Computed values

Compound, Symmetry, Case, Functional, Remark, Result, measured
CaNi2As2, "I4/mmm, tetragonal", "(001) facet, terminated by Ca over As and, on the other side, terminated by As over 2 Ni", r2SCAN, -, "mean surface excess energy per unit area 0.90 J m⁻²; average of the principal surface stresses (mean of both faces, tension positive) 0.8 N/m", -
Nb3NiSi2, "Cmcm, orthorhombic", -, r2SCAN, -, total magnetic moment per atom 0.00 μB per atom, -
Cd6HfO8, "Fm-3m, cubic", -, HSE06, -, incompressibility 126 GPa, -
LiZr3, "P63/mmc, hexagonal", -, HSE06, -, V/N 21.3 Å³ per atom, -
lead hafnate, "P21/m, monoclinic", -, HSE06+BSE, -, lowest direct exciton binding energy 0.467 eV; energy of the first bright exciton 3.326 eV; 589 nm refractive index with excitonic contributions included 2.503, -
diborane, "P21/c, monoclinic", -, r²SCAN+rVV10, -, electron effective mass along b 1.6 mₑ; electron effective mass at 12° from the normal to the bc plane 2.2 mₑ; effective mass of electrons at an angle of 12° to the crystallographic c axis 2.8 mₑ, -
PdPtB, P2/m, +0.75% biaxial strain in the (001) plane, r2SCAN, -, V/N 13.0 Å³ per atom, -
PrVGe3, "P63/mmc, hexagonal", -, r2SCAN, -, closest Ge–Ge contact distance 2.55 Å; nearest-neighbour V–Ge distance 2.57 Å; nearest-neighbour Pr–Ge distance 3.14 Å, -
Ca2Ni3RhSi4, "P-4m2, tetragonal", -, r2SCAN, -, ⟨V_Bader⟩(Ca) 12.2 Å3; ⟨V_Bader⟩(Ni) 15.3 Å3; ⟨V_Bader⟩(Rh) 20.2 Å3; ⟨V_Bader⟩(Si) 15.4 Å3, -
Y2Ir3Pd2B4, "Fmmm, orthorhombic", -, r2SCAN, -, second-order elastic constant C11 398 GPa; second-order elastic constant C12 118 GPa; second-order elastic constant C13 129 GPa; second-order elastic constant C22 265 GPa; second-order elastic constant C23 187 GPa; second-order elastic constant C33 288 GPa, -
Ta2Nb3HfC6, P3m1, -, PBEsol, -, electronic DOS in a window of about ±0.4 eV centered on the Fermi energy 0.320 states/eV per atom; isotropic shear modulus μ (Hill approximation) 221.2 GPa; VRH Young's modulus 538.0 GPa; single-crystal elastic constant C11 596.6 GPa; single-crystal elastic constant C12 158.4 GPa; single-crystal elastic constant C13 193.5 GPa, -
Nb3Ir, Pm-3n, -, r²SCAN+SOC, "doubtful: the average over energy may be far from the value at the Fermi level itself, and can even change the other way", electronic DOS in a window of about ±0.4 eV centered on the Fermi energy 0.670 states/eV per atom, -
arsenic triselenide, "C2/m, monoclinic", "point defect Cu_As (6-fold site), 1 in 12", r²SCAN+rVV10, -, calculated largest spacing between adjacent energy levels near the Fermi level 0.691 eV; calculated gap between the highest occupied and lowest unoccupied levels 0.000 eV, undoped As2Se3 (amorphous): optical gap 1.8 eV (approximate)
ordered AlP0.4As0.6, "I-4m2, tetragonal", -, r2SCAN, -, hole effective mass m_h* harmonically averaged over directions 0.338 mₑ; isotropic shear modulus μ (Hill approximation) 47.89 GPa; VRH Young's modulus 120.3 GPa; single-crystal elastic constant C11 155.7 GPa; single-crystal elastic constant C12 30.97 GPa, -
MoSi2-type OsAl2, -, "(001) facet, 8.3 Å film", TASK, -, work function 2.51 eV, -
KCu3O2, P-3m1, -, HSE06, -, density 3.639 g/cc; nearest-neighbor distance averaged over all atoms 2.090 Å; unit cell dimension a 5.217 Å, -
C4H12F4O2Se2Sn2, P-1, +2.4% uniaxial strain along [100], PET-MAD-S 1.6+D3(BJ) (machine-learned potential), -, V/N 11.9 Å³ per atom, -
Sr5Al5Ge, "P-6m2, hexagonal", -, r2SCAN, -, aluminum 3p occupation number per atom 2.6; DOS-weighted average of E − E_F over occupied Al 3p states -2.29 eV; germanium 4s occupation number per atom 1.8; DOS-weighted average of E − E_F over occupied Ge 4s states -7.39 eV; germanium 4p occupation number per atom 4.1; DOS-weighted average of E − E_F over occupied Ge 4p states -1.10 eV, -
Tl3TaSe4, I-43m, -, r²SCAN+rVV10, -, DOS effective mass m_d* of the conduction band 2.7 mₑ; N_c at 300 K 1.1e+20 per cm³; splitting between the lowest and second-lowest conduction bands 0.08 eV; hole effective mass 0.83 mₑ; hole density-of-states effective mass 3.4 mₑ; valence band effective density of states N_v at 300 K 1.6e+20 per cm³, -
YPd2Ga, "Pnma, orthorhombic", -, r2SCAN, -, averaged Y self-IFC 87 N/m; averaged Pd self-IFC 101 N/m; averaged Ga self-IFC 137 N/m, -
UCuBi2, P4/nmm, -, SevenNet-0 (machine-learned potential), not the ground state, V/N 24.2 Å³ per atom, -
Ru2RhCoAl4, "R3m, rhombohedral", "point defect Ni_Ru (8-fold site), 1 in 8", r2SCAN, -, electronic DOS in a window of about ±0.4 eV centered on the Fermi energy 0.342 states/eV per atom, -
bulk Janus 2H-molybdenum sulfide selenide, -, "point defect Mn_Mo, in the growth that favours it most", r²SCAN+rVV10 with HSE06 band edges, -, charge-state +1 formation energy (E_F at the VB maximum) 1.54 eV; charge-state 0 formation energy (E_F at the VB maximum) 1.60 eV; charge-state -1 formation energy (E_F at the VB maximum) 2.47 eV; charge-state -2 formation energy (E_F at the VB maximum) 3.76 eV, -
ZrNi5B2, Immm, "(100) surface, 8.4 Å film", r2SCAN, -, nearest-neighbor distance averaged over all atoms 2.073 Å; z_max − z_min of the slab's atomic positions 6.847 Å; separation of the closest pair of atoms 1.975 Å, -
Au2O(SeO3)2, Pba2, "interstitial H, in equilibrium with the phases into which the crystal would decompose", r²SCAN+rVV10 with HSE06 band edges, -, energy of defect formation with the Fermi level at the gap centre 0.26 eV, -
TiV2Se6, "C2/m, monoclinic", -, r²SCAN + spin-orbit coupling, -, Ti orbital magnetic moment (spin quantization axis along [0.44 0 1]) -0.002 Bohr magnetons; V orbital magnetic moment (spin quantization axis along [0.44 0 1]) -0.019 Bohr magnetons; m_orb(Ti) for M ∥ b 0.001 Bohr magnetons, -
HgCd5O6, "C2/m, monoclinic", at 300 K, r2SCAN, -, lattice thermal conductivity along the a axis within a single 100 nm grain 3.0 W m-1 K-1; b-axis κ_ph within one 100 nm crystallite 2.8 W m-1 K-1; lattice thermal conductivity κ_L of an individual 100 nm crystallite along the c axis 2.9 W m-1 K-1, -
C20H28N8Na2NiO6, "P-1, triclinic", -, r²SCAN+rVV10, -, E above hull 192 meV atom⁻¹; cohesive energy (E_coh) 4.65 eV per atom; density 1.53 g/cc, -
Sr2Pd2In, Fdd2, -, r2SCAN, -, V/N 26.1 Å³ per atom, Sr2Pd2In (C2/c): volume 25.54 Å³/atom (diffraction)
BaZn3V2O8(OH)2, "R-3m, rhombohedral", mobile electrons, HSE06 + spin-orbit coupling, -, peak relaxation-time-normalized power factor at 300 K 14 ×10¹⁰ W/(m K² s); peak relaxation-time-normalized power factor at 600 K 14 ×10¹⁰ W/(m K² s); peak relaxation-time-normalized power factor at 900 K 13 ×10¹⁰ W/(m K² s), -
Ca3MgTe4O16, "C2, monoclinic", -, r2SCAN, -, average electron effective mass 0.47 mₑ, -
Rb2MnSnO4, "I-4, tetragonal", -, r²SCAN+U, -, principal component of the electric field gradient at the oxygen site 8.51 ×10²¹ V/m²; quadrupole asymmetry parameter for oxygen 0.04; magnitude of the O quadrupole coupling constant 5.27 MHz; highest NQR transition frequency for O 1.58 MHz, -